Calculated properties

PBEsol, Reuss's bound at 300 K, on the crystal relaxed again in that run on ErVO4 (space group I41/amd) finished: bulk modulus K = 141 GPa; vs measured: bulk modulus 134 GPa (single crystal, single-crystal XRD in helium)
DFT-HSE06 run on zinc-blende Si0.5Ge0.5 (space group F-43m), As–vacancy complex (As_Si–V_Ge), alloy in an ordered configuration (remark: As_Si–v_Ge(-2) can rearrange into a lower defect; shallow levels aren't counted) finished: most negative stable charge state = -2 e